First-principles data

At the r²SCAN level, ordered Mg<sub>0.5</sub>Zn<sub>0.5</sub>O in P3m1, No. 156 (remark: signs depend on the cell's orientation) shows a Pockels tensor component r<sub>13</sub> of -1.47 pm/V, a Pockels tensor component r<sub>51</sub> of -1.27 pm/V, a Pockels tensor component r<sub>22</sub> of 0.32 pm/V and a Pockels tensor component r<sub>33</sub> of -0.28 pm/V.
According to r²SCAN, ErCd3 in Cmcm has a G of 30 GPa and a modulus of elasticity in tension of 78 GPa.
According to r²SCAN, AlTi<sub>4</sub>N<sub>3</sub> MAX phase has a room-temperature resistivity of 45.0 micro-ohm cm. Measurements on it find a resistivity of 261 μΩ cm (295 K, research group's compilation).
According to Boltzmann equation in PET-MAD, on a structure that the potential relaxed and DFT didn't, ThCu2P2 in P-3m1 (temperature: 300, grain: 50) has a coherence fraction κ<sub>C</sub>/κ<sub>L</sub> at 300 K (MLIP, BTE) of 1.52 %, a relative contribution of four-phonon processes to the scattering of heat-carrying modes at 300 K, from the Boltzmann transport equation with a machine-learned potential of 30.1 %, a thermal-conductivity-weighted median phonon mean free path at 300 K from the BTE with a machine-learning interatomic potential of 29.0 nm, a lattice thermal conductivity along the a axis at 300 K from the Boltzmann transport equation with a machine learning interatomic potential of 7.73 W m⁻¹ K⁻¹, a κ<sub>L</sub> along b at 300 K (BTE, MLIP) of 7.73 W m⁻¹ K⁻¹ and a c-axis κ<sub>lat</sub> at 300 K from Boltzmann transport with a machine-learned force field of 3.02 W m⁻¹ K⁻¹.
According to r²SCAN, Yb<sub>2</sub>W<sub>2</sub>C<sub>3</sub> in C2/m, No. 12 has an occupation n_5d per Yb atom of 1.9, an occupation n_4f per Yb atom of 13.5, an occupied Yb 4f band center relative to the Fermi level of -0.72 eV, an occupation n_5d per W atom of 4.7, an occupied W 5d band center relative to the Fermi level of -3.57 eV and an occupation n_2p per C atom of 3.2.
According to a fit to the RPA's screening (on r2SCAN's bands), chalcopyrite BeSnAs<sub>2</sub> in I-42d, No. 122 has a reciprocal screening length of 1.21 Å⁻¹.
At the r²SCAN level, Rh<sub>2</sub>PtZn in I-4m2, No. 119 shows a nearest-neighbour Rh–Pt distance of 2.70 Å, a shortest Rh–Rh distance of 2.70 Å and a nearest-neighbour Rh–Zn distance of 2.70 Å.
According to TASK, YRhH6 in R-3m (-3% uniaxial strain along [0001]) has a calculated band gap of 1.88 eV.
According to r2SCAN+rVV10, cubic Rb<sub>2</sub>S(110) covered by eulytite-type Bi<sub>4</sub>Ge<sub>3</sub>O<sub>12</sub>(110) has a work of interfacial separation of 1.09 J/m^2, a minimum atom–atom distance between film and substrate of 2.21 Å and an interfacial dipole of 1.75 eV.
At the HSE level, W<sub>Hf</sub> in monoclinic hafnium oxide in P2<sub>1</sub>/c, No. 14 (remark: some electrons of W_Hf(-3) may be the host's own; shallow levels aren't counted) shows a minimum stable charge of -3 e.
According to r²SCAN, Ca<sub>8</sub>MgPd<sub>2</sub> in C2/m, No. 12 has a partial DOS of Ca 3d states at E<sub>F</sub> per eV and Ca atom of 0.68 and a partial DOS of Pd 4d states at E<sub>F</sub> per eV and Pd atom of 0.079.
At the r²SCAN level, Pd<sub>7</sub>AlGe<sub>2</sub> in I4/mmm, No. 139 shows a plasma energy ħω_p of 4.57 eV, an rms band velocity at the Fermi level of 6.39 ×10⁵ m/s, a ρ<sub>0</sub> × λ of 16.1 ×10⁻¹⁶ Ω m², an ω<sub>p</sub>,min of 4.22 eV, a highest plasma frequency ω<sub>p</sub> in any direction of 5.20 eV and a product of bulk resistivity and mean free path (ρ<sub>0λ</sub>) along the optimal axis of 12.1 ×10⁻¹⁶ Ω m².
According to r2SCAN+rVV10, ordered PbSe<sub>0.5</sub>S<sub>0.5</sub> in R-3m, No. 166 has an occupation n_6s per Pb atom of 1.9, a VBM-referenced center of mass of the occupied Pb 6s partial DOS of -7.53 eV, an occupation n_6p per Pb atom of 1.6, an occupation n_4p per Se atom of 4.6, a VBM-referenced center of mass of the occupied Se 4p partial DOS of -2.51 eV and an occupation n_3p per S atom of 4.7.
At the r2SCAN+rVV10 and HSE06 level, ordered FeSe<sub>0.5</sub>S<sub>0.5</sub> in P4mm, No. 99 (remark: signs depend on the cell's orientation) shows a piezoelectric coefficient d<sub>15</sub> of -2.2 pC/N, a piezoelectric coefficient d<sub>31</sub> of -0.9 pC/N and a piezoelectric coefficient d<sub>33</sub> of 0.5 pC/N.
According to r²SCAN, Ni<sub>2</sub>Pd<sub>4</sub>Zn in C2/m, No. 12 has a magnitude of e²qQ/h at the Zn site of 4.34 MHz and a Zn NQR frequency ν<sub>NQR</sub> (highest line) of 1.23 MHz.
According to r²SCAN, MoHf3CN3 in Pm-3m, No. 221 has a frequency of the lowest Γ-point optical mode (negative values denote imaginary frequencies) of 78.92 cm-1.
At the r2SCAN + spin-orbit coupling level, SrCaMg<sub>2</sub>Sn<sub>2</sub> in P3m1, No. 156 (remark: The undoped crystal's own electrons and holes change the coefficient by 10 μV/K or more up to 10²⁰ per cm³ at 300 K, up to 10²⁰ at 600 K and up to 10²⁰ at 900 K, and the second set's often at heavier doping and lower temperature too. Those values, of which some even have their sign reversed, hang on the overlap, and on giving electrons and holes the same relaxation time. r2SCAN can close a real gap. HSE06 gives these bands no gap) shows an intrinsic electrical conductivity divided by the relaxation time at 300 K of 31 ×10¹⁸ per Ω m s, an intrinsic electrical conductivity divided by the relaxation time at 600 K of 33 ×10¹⁸ per Ω m s and an intrinsic electrical conductivity divided by the relaxation time at 900 K of 37 ×10¹⁸ per Ω m s.
According to r²SCAN, Tl2CrUS4 in P2/m has a DOS(E<sub>F</sub>) (with SOC) of 0.29 per eV per atom.
According to r²SCAN, BaB<sub>2</sub>GeO<sub>6</sub> in R-3, No. 148 (uniaxial [0001] strain of +0.75%) has a strain energy of 0.154 meV per atom and a uniaxial stress (tension positive) of 0.581 GPa.
At the r2SCAN+rVV10 level, C<sub>3</sub>H<sub>4</sub>LiN<sub>7</sub>O in P-1, No. 2 shows a phonon free energy F<sub>ph</sub>(50 K) of 179 meV per atom, a phonon free energy F<sub>ph</sub>(100 K) of 177 meV per atom, a phonon free energy F<sub>ph</sub>(200 K) of 172 meV per atom, a phonon free energy F<sub>ph</sub>(298 K) of 163 meV per atom, a phonon free energy F<sub>ph</sub>(600 K) of 113 meV per atom and a phonon free energy F<sub>ph</sub>(1000 K) of 8 meV per atom.
According to GGA-PBEsol, SrCu<sub>2</sub>O<sub>3</sub> in Pmmn, No. 59 has a V/N of 13.1 Å³/atom.
According to r2SCAN+rVV10, K<sub>3</sub>CrS<sub>3</sub> in C2/m, No. 12 has an electron effective mass along the b axis of 3.0 m_0 and a conduction-band effective mass along a of 11 m_0.
According to r²SCAN, YMgZn in P-62m, No. 189 has a VLT (10 nm film) of 28 %, a hyperbolic spectral bandwidth Δ(ħω) of 0.00 eV and an absorptive part ε<sub>2</sub> of the interband dielectric function averaged from 800 to 2500 nm of 35.
At the r²SCAN level, W<sub>2</sub>NiPt in Pmmm, No. 47 (at the lattice parameters of W<sub>2</sub>RuPt) shows a mean distance to the closest neighbouring atom of 2.659 Å and a mean bond length between the Ni site and its 12 nearest neighbours of 2.737 Å.